## orthorhombic dinickel silicide
r²SCAN+D3 results
C33: 379 GPa
C44: 68.7 GPa
C66: 84.1 GPa

## perovskite potassium magnesium fluoride (Pm-3m)
PBE+D3 results
C33: 133 GPa
C44: 45.7 GPa
C66: 45.7 GPa
expt.: C44 = 50 GPa (298 K, ultrasonic pulse superposition)

## SrLaZn3In (P3m1)
DFT (PBEsol) results
C33: 52.85 GPa
C44: 18.42 GPa
Poisson's ratio (Hill): 0.273
polycrystalline P-wave velocity: 3.578 km/s
polycrystalline transverse sound velocity: 2.000 km/s
Θ<sub>D</sub> (elastic): 227.8 K

## iron orthosilicate (Fe<sub>2</sub>SiO<sub>4</sub>) (Pnma)
r²SCAN+D4 results
C33: 271 GPa
C44: 45.3 GPa
C66: 31.6 GPa

## Mg<sub>9</sub>InSn<sub>2</sub> (P4/mmm)
DFT (PBEsol) results
C33: 77.06 GPa
C44: 17.81 GPa
Poisson's ratio (Hill): 0.305
polycrystalline P-wave velocity: 4.477 km/s
polycrystalline transverse sound velocity: 2.371 km/s
Θ<sub>D</sub> (elastic): 281.7 K

## beryllium (Be) (P6<sub>3</sub>/mmc)
revTPSS results
C33: 388 GPa
C44: 169 GPa
C66: 145 GPa
expt.: C33 = 336 GPa (hexagonal, single crystal, 298 K, adiabatic), C44 = 162.5 GPa (hcp, single crystal, 298 K), C66 = 132.8 GPa (hexagonal, single crystal, 298 K)

## ScAlO3 perovskite (Pnma)
HSE06+D3 results
C33: 431 GPa
C44: 134 GPa
C66: 179 GPa

## B2 MgAg (Pm-3m)
MS2 results
C33: 91.3 GPa
C44: 56.3 GPa
C66: 56.3 GPa
expt.: C44 = 48 GPa (B2, single crystal, 298 K)

## cubic magnesium stannide
r²SCAN0 results
C33: 94.2 GPa
C44: 41.5 GPa
C66: 41.5 GPa
expt.: C44 = 36.6 GPa (300 K)

## CaScB<sub>4</sub> (P6/mmm)
hybrid DFT (HSE06) results
C33: 346.9 GPa
C44: 128.8 GPa
Poisson's ratio (Hill): 0.127
polycrystalline P-wave velocity: 10.70 km/s
polycrystalline transverse sound velocity: 6.992 km/s
Θ<sub>D</sub> (elastic): 1025 K

## YbAgGe (P-62m)
BEEF-vdW results
C33: 78.9 GPa
C44: 44.1 GPa
C66: 25.4 GPa
expt.: C33 = 39.7 GPa (hexagonal, single crystal, 4.2 K, zero field, ultrasonic phase comparison), C44 = 34.4 GPa (ZrNiAl type, single crystal, 4.2 K, ultrasonic phase comparison), C66 = 25 GPa (ZrNiAl type, single crystal, 4.2 K, ultrasonic phase comparison)

## CdTiWO6 (P312)
B3LYP results
C33: 132.6 GPa
C44: 30.99 GPa
Poisson's ratio (Hill): 0.326
polycrystalline P-wave velocity: 5.409 km/s
polycrystalline transverse sound velocity: 2.751 km/s
Θ<sub>D</sub> (elastic): 395.7 K